Computed values

We ran MACE-MPA-0 (machine-learned potential) on tetragonal rubidium hyperoxide [#139] and found that its volume is 21.0 Å³ per atom. Measurements on it find a volume of 21.23 Å³/atom (diffraction).
We ran r2SCAN meta-GGA on cubic LiMg2Au [#225] and found that its least plasma energy over polarisations is 7.50 eV, its share of sunlight that a flat surface absorbs is 21 %, its plasmonic quality −ε1/ε2 at 633 nm is 3.79, its reflectance at 633 nm is 88 %, its transmittance of daylight through a film 10 nm thick is 65 % and its contrast of the reflectance between polarisations at 633 nm is 0 points.
We ran PET-OMAD-S (machine-learned potential) on the tetragonal zirconium oxide (100) surface (9.0 Å slab) and found that its surface energy is 1.52 J/m². In the lab, ZrO2 (tetragonal, P42/nmc) shows a mean surface energy of 0.9 J/m² (powder, nanostructure, surface enthalpy, nanocrystalline, area from XRD crystallite size, oxide melt solution calorimetry).
When spinel magnesium scandium selenide [#227] is calculated with r²SCAN+rVV10, averaged at 300 K, the mean hole mass is 0.83 mₑ.
We ran DFT (PBE) on orthorhombic Na4TlSe [#63] (wavelength: 633, thickness: 10) and found that its yellowness b* is 5, its chroma C* is 8, its share of sunlight that a flat surface absorbs is 47 %, its share of daylight that a film 10 nm thick passes is 41 % and its width of the hyperbolic range of photon energy is 1.08 eV.
When tetragonal GaHf2SbTe2 [#115] is calculated with r²SCAN+rVV10, the density is 9.92 g/cm³, the cohesive energy is 4.78 eV/atom and the states at Fermi level is 0.117 per eV per atom.
We ran r²SCAN+rVV10, for the best-conducting or the mean polarisation on ZrSb2 [Pnma] and found that its energy of the lowest plasmon for the best-conducting or the mean polarisation is 16.94 eV.
When rhombohedral Ni3Y2S2 [#166] is calculated with DFT (PBEsol), the formation energy is -0.88 eV per atom.